DFT results

calcium nickel nitride [P42/mmc] was studied in r²SCAN, where its atomic volume equals 14.6 Å3/atom. In the lab, it shows a volume of 14.98 Å³/atom (diffraction).

Within r²SCAN+U, Y3VO6 [R-3] is found to have an atomic volume of 13.6 Å3/atom.